{"formula": "LiTcN2", "sg": "P63/mmc, hexagonal", "xc": "HSE06 hybrid DFT", "computed band gap [eV]": 0.80}
{"formula": "wurtzite BeO", "sg": "P63mc", "case": "-0.5% biaxial strain in the (0001) plane", "xc": "GGA-PBEsol", "shear modulus (Hill average) [GPa]": 155.8, "Young's modulus (Hill average) [GPa]": 379.9, "elastic constant C11 [GPa]": 451.1, "elastic constant C12 [GPa]": 135.6, "elastic constant C13 [GPa]": 92.82, "observed": "unstrained BeO (P63mc): shear modulus = 162 GPa, Young's modulus = 310 GPa (ceramic, 98% BeO), C12 = 125 GPa (from X-ray data); unstrained BeO (bromellite, P63mc): C11 = 470 GPa; unstrained BeO (wurtzite, P63mc): C13 = 88.48 GPa (single crystal, 298 K, adiabatic)"}
{"formula": "Ag6Mo2O7IF3", "sg": "P3m1", "xc": "r2SCAN meta-GGA", "magnetic moment [μB/atom]": 0.00}
{"formula": "FeScRu2O8", "sg": "P2/c, monoclinic", "xc": "r²SCAN+U", "magnetic moment [μB/atom]": 0.00}
{"formula": "rhombohedral BiAlO3", "sg": "R3c, rhombohedral", "xc": "r²SCAN+rVV10", "electron effective mass [m_e]": 0.39}
{"formula": "SrMgSi", "sg": "Pnma, orthorhombic", "xc": "HSE06 hybrid DFT", "computed least direct gap [eV]": 0.38}
{"formula": "ordered Hf0.5Zr0.5O2", "sg": "P-4m2, tetragonal", "case": "neutral missing Zr atom, biaxial ε_∥ = -0.75% on (001), 24 atoms/cell", "xc": "DFT-LDA", "computed widest gap near the Fermi level [eV]": 3.299, "computed gap between filled and empty levels [eV]": 0.000}
{"formula": "(11-22) LiSnIO6 surface", "sg": "P312, trigonal", "xc": "band alignment in G0W0 (on r²SCAN's bands)", "surface ionisation energy by G0W0 at the most stable face [eV]": 9.27, "surface electron affinity by G0W0 [eV]": 6.21}
{"formula": "Na3(NH2)2Br", "sg": "P-1, triclinic", "xc": "HSE06+D3", "volume [Å³/atom]": 12.9}
{"formula": "surface of H3CO–Si–CH2–Si(O)–NH2 dimers subjected to a strain of +2%", "xc": "GGA-PBE", "strain and crowding energy [eV per dimer]": 0.95}
{"formula": "K2Mg(CO3)2 (potassium magnesium carbonate)", "sg": "R-3m, rhombohedral", "xc": "HSE06, on the structure from r²SCAN", "electronic permittivity in HSE06": 2.43}
{"formula": "MnCoB", "sg": "P4/mbm, tetragonal", "xc": "r2SCAN meta-GGA", "density [g/cm³]": 7.33, "cohesive energy [eV/atom]": 4.97, "states at Fermi level [per eV per atom]": 0.38}